We ran r²SCAN+rVV10 on KPdPaTe3 in #63 and found that its 3p-projected electron count per K site in the occupied bands is 6.0, its potassium 3p band centre (filled states only, valence band top at zero) is -14.51 eV, its 4d-projected electron count per Pd site in the occupied bands is 9.4, its palladium 4d band centre (filled states only, valence band top at zero) is -2.54 eV, its 6d-projected electron count per Pa site in the occupied bands is 3.0 and its 5f-projected electron count per Pa site in the occupied bands is 1.7. When InHF in #12 is calculated with r²SCAN+rVV10, the absorptive part of the interband relative permittivity at 0.5 eV is 4.9, the absorptive part of the interband relative permittivity at 0.75 eV is 12, the absorptive part of the interband relative permittivity at 1 eV is 13, the absorptive part of the interband relative permittivity at 1.25 eV is 8.5, the absorptive part of the interband relative permittivity at 1.5 eV is 6.1 and the absorptive part of the interband relative permittivity at 2 eV is 4.1. When LaMg2Ag2In2 in #166 is calculated with r²SCAN, the average QTAIM charge of La is 1.44 e, the average QTAIM charge of Mg is 1.47 e, the average QTAIM charge of Ag is -1.17 e and the average QTAIM charge of In is -1.02 e. We ran r²SCAN on Mg3Ni2Ga9 in #71 and found that its unscreened free-carrier plasma energy ħω_p is 5.09 eV, its smallest principal value of unscreened ħω_p is 4.55 eV, its energy of the lowest-lying plasmon is 14.57 eV, its −ε1/ε2 at 633 nm is 0.22, its solar-weighted absorptance of an optically thick sample is 33 % and its T_lum (film thickness 10 nm) is 13 %. We ran r²SCAN on V5Se4 in #12 and found that its magnetization M is 0.00 μB per atom. When Fe3Ni in P2/m is calculated with r²SCAN, the elastic stiffness constant C11 is 376 GPa, the elastic stiffness constant C12 is 92.7 GPa, the elastic stiffness constant C13 is 83.3 GPa, the elastic stiffness constant C22 is 313 GPa, the elastic stiffness constant C23 is 161 GPa and the elastic stiffness constant C33 is 325 GPa. When the (01-12) surface plane of Al2(SeO4)3 in #148 (half a layer of O termination above half a layer of O and O) is calculated with r²SCAN, the surface energy per unit area is 0.44 J m⁻². When Al3B3N3SbP2 in #157 (ε_biax = +0.75% in the (0001) plane) is calculated with r²SCAN, the median optical transition energy is 5.818 eV, the energy relative to the unstrained structure is 1.676 meV per atom and the avg. in-plane stress (+ = tension) is 3.005 GPa. We ran r²SCAN on Hf4AlBi2 in I4/mcm and found that its DOS at the Fermi level (SOC included) is 0.64 per eV per atom. We ran HISS+SOC on the (110) surface plane of HfZrRuRh in #216 (6.9 Å thick film) (remark: doubtful) and found that its density of states N(E) averaged over approximately EF ± 0.2 eV is 0.431 states/eV per atom. We ran r²SCAN+rVV10 on ordered Cs1.5Rb0.5KBi in #156 (remark: without LO-TO splitting) and found that its top zone-centre optical mode is 113 cm^-1. We ran r²SCAN on Sr2MgSn in Fm-3m and found that its absorptive part of the interband relative permittivity at 3 eV is 7.8 and its absorptive part of the interband relative permittivity at 5 eV is 5.3. When TlYCu2F8 in #97 is calculated with r²SCAN, the conduction-band density-of-states effective mass is 48 mₑ, the effective density of states for electrons at T = 300 K is 8.2e+21 cm⁻³, the energy separation to the next conduction band of the same spin is 0.00 eV, the hole effective mass mh* is 10 mₑ, the m*_DOS,h is 21 mₑ and the 300 K effective density of valence-band states NV is 2.5e+21 cm⁻³. We ran r²SCAN on ZrMn2BC in #63 and found that its EFG tensor eigenvalue Vzz for C is -1.57 ×10²¹ V/m² and its electric field gradient asymmetry η at the carbon nucleus is 0.49. We ran r²SCAN on BaAlF5 in #14 and found that its a-axis hole effective mass is 2.3 mₑ. When BaNiGe in #62 is calculated with SevenNet-0 (machine-learned potential), the enthalpy of formation is -0.54 eV atom⁻¹. We ran r²SCAN on Ru2PtGa3 in #65 and found that its DOS at the Fermi level (SOC included) is 0.21 per eV per atom. We ran r²SCAN+rVV10 on Y10C3Bi4 in #139 and found that its B0 is 75 GPa. When LaRhPdGa2 in #129 is calculated with r²SCAN, the unit-cell edge length a is 4.367 Å, the length of lattice vector c is 10.05 Å, the ρ_calc is 8.450 g/cm^3, the average nearest-neighbor distance ⟨dNN⟩ is 2.659 Å and the separation of the closest pair of atoms is 2.489 Å. When the Ta 4f7/2 core level of TiTaN2 in #123 is calculated with HSE, the binding energy relative to the Fermi level is 23.92 eV. When CaLa8Ir4 in #12 is calculated with r²SCAN, the EFG tensor eigenvalue Vzz for Ca is 1.07 ×10²¹ V/m², the electric field gradient asymmetry η at the calcium nucleus is 0.58, the magnitude of the Ca quadrupole coupling constant is 1.05 MHz and the highest NQR transition frequency for Ca is 0.218 MHz. When orthorhombic AlInN2 (100) [wurtzite (11-20)] covered by rhombohedral B13C2 (01-12) is calculated with r²SCAN+rVV10 with HSE06 band edges (remark: this method failed a lab check: a barrier's change between two metals on one substrate), the n-SBH is 0.33 eV and the p-SBH is 2.18 eV. When GeS in #136 is calculated with r²SCAN, the conduction-band density-of-states effective mass is 0.49 mₑ, the effective density of states for electrons at T = 300 K is 8.7e+18 cm⁻³, the gap to the next-higher conduction band is 0.00 eV, the hole effective mass mh* is 0.13 mₑ, the m*_DOS,h is 0.29 mₑ and the 300 K effective density of valence-band states NV is 3.9e+18 cm⁻³. When GeS (orthorhombic layered, Pnma) is measured, the hole mass is 1.59 m_e (along b, 77 K, ARPES). We ran r²SCAN+rVV10 on Si23.5B8.5Ca8.5O42.3N17.3 glass (remark: a learned potential made the glass) and found that its mean Z*_B is 2.07 e, its mean Z*_Ca is 2.38 e, its mean Z*_N is -2.11 e, its mean Z*_O is -1.80 e and its mean Z*_Si is 3.19 e. We ran r²SCAN on FeGa in #62 and found that its ρ_calc is 8.00 g/cm^3, its energy relative to competing phases is 82 meV per atom, its cohesive energy per atom is 3.79 eV atom⁻¹ and its DOS(EF) is 0.50 per eV per atom. When ordered Zr0.5Ti0.5O2 in #13 is calculated with HSE, the calculated energy band gap is 4.75 eV. In experiments on Zr0.5Ti0.5O2 (alloy, Pbcn), the band gap is 3.65 eV (diffuse reflectance at room temperature). When Ba2SnF8 in #12 is calculated with r²SCAN, the highest Gamma-point phonon wavenumber of the calculated cell is 595.1 cm^-1. We ran r²SCAN+rVV10 on LaAcBiN in P4/nmm and found that its EFG tensor eigenvalue Vzz for La is 16.0 ×10²¹ V/m², its electric field gradient asymmetry η at the lanthanum nucleus is 0.00, its magnitude of the La quadrupole coupling constant is 79.5 MHz, its highest NQR transition frequency for La is 17.0 MHz, its EFG tensor eigenvalue Vzz for Ac is -23.6 ×10²¹ V/m² and its electric field gradient asymmetry η at the actinium nucleus is 0.00. We ran r²SCAN on CaYPdAu in #38 (remark: metallic, and in good metals electrons carry most of the heat) and found that its bulk modulus divided by modulus of rigidity is 2.79, its speed of sound (longitudinal) is 3.71 km s⁻¹, its shear wave velocity is 1.83 km s⁻¹, its Debye velocity is 2.05 km s⁻¹, its Debye temp. is 213 K and its κ_min is 0.50 W/(m K). When V5Cr4Fe in #123 is calculated with r²SCAN, the CIELAB lightness is 78, the redness (a*) is -2, the b* is -4 and the metric chroma C*ab is 4. We ran r²SCAN+U on FeSb3(PO4)6 in #146 and found that its atomic volume is 13.1 Å^3/atom. We ran r²SCAN on La2Ni3CuP4 in #115 and found that its CIELAB lightness is 72, its redness (a*) is 0.00, its b* is -1 and its metric chroma C*ab is 1.